DFT results

At the r²SCAN level, Cs2LaF6 (P-62m, No. 189) shows a net spin moment of 0.11 μB/atom.

At the rev-vdW-DF2 level, spinel cobalt chromite (Fd-3m, No. 227) shows a net spin moment of 0.00 μB/atom. As measured, CoCr2O4 (Fd-3m) has a saturation moment per atom of 0.0257 μB (spinel, 0 K).

According to r²SCAN, C15 HoRh2 (remark: 4f moments left out) has a net spin moment of 0.00 μB/atom. Experiment gives HoRh2 (Fd-3m) a saturation moment per atom of 2.58 μB (cubic Laves).

According to revPBE, Gd5Si3 (P63/mcm, No. 193) has a net spin moment of 4.71 μB/atom.

According to r²SCAN, YRuVO6 (Cccm, No. 66) has a net spin moment of 0.13 μB/atom.

At the PBEsol+U level, RbFeO6I (P312, No. 149) (at 5 GPa) shows a net spin moment of 0.44 μB/atom.

At the r2SCAN-L level, FePt3B2 (Fmm2, No. 42) (cell parameters taken from FeNi3B2) shows a net spin moment of 0.22 μB/atom.

At the r2SCAN+U level, Cu3Zn(P2O7)2 (P21/c, No. 14) shows a net spin moment of 0.00 μB/atom.

According to GGA-PBEsol, B2 ScPt (Pm-3m) has a net spin moment of 0.00 μB/atom.

According to r²SCAN, CsY3ThCoNi2C9 (Pmn21, No. 31) has a net spin moment of 0.00 μB/atom.

At the r²SCAN level, Ti3V2N6 (P21/m, No. 11) shows a net spin moment of 0.00 μB/atom.

At the HSE level, LiGeSbTe3 (P3m1) shows a net spin moment of 0.00 μB/atom.

At the r2SCAN+U level, K4MnO4 (P-1, No. 2) (remark: the magnetic order is undecided) shows a net spin moment of 0.33 μB/atom.

According to BLYP, D019 Fe3Sn (P63/mmc, No. 194) has a net spin moment of 1.77 μB/atom. When Fe3Sn (P63/mmc) is measured, the saturation moment per atom is 1.7 μB (single crystal, 2 K, SQUID magnetometry).

According to GGA-PBEsol, a (100) surface slab of Ti2Pd2In (~11 Å thick, indexed on the ordered crystal's axes, outermost Pd replaced by Ag) (remark: doubtful: the cells may be in different spin or electronic states, so their differences needn't come from the stated change) has a net spin moment of 0.22 μB/atom.

At the r2SCAN+U level, CaMn2PuO6 (R3, No. 146) shows a net spin moment of 1.20 μB/atom.

At the r²SCAN level, Cu2AmO2(PO4)2 (C2/m, No. 12) shows a net spin moment of 0.00 μB/atom.

At the r²SCAN level, Zr2Zn (I4/mmm, No. 139) shows a net spin moment of 0.00 μB/atom.

According to r2SCAN+U, Mg30CoCrO32 (P4/mmm) has a net spin moment of 0.08 μB/atom.

At the BLYP+SOC level, CdCoF5 (Immm, No. 71) (alternating spin-up and spin-down (110) planes) shows a net spin moment of 0.00 μB/atom.

At the r2SCAN+rVV10 level, Hg8Cd7PtTe8Se8 (P1, No. 1) shows a net spin moment of 0.00 μB/atom.

According to r2SCAN+U, Ca2PtPuO6 (C2/m) has a net spin moment of 0.20 μB/atom.

According to r2SCAN+rVV10, MnGe2Se4 (R-3m, No. 166) has a net spin moment of 0.00 μB/atom.

At the r²SCAN level, Li4RhSiO6 (C2, No. 5) shows a net spin moment of 0.08 μB/atom.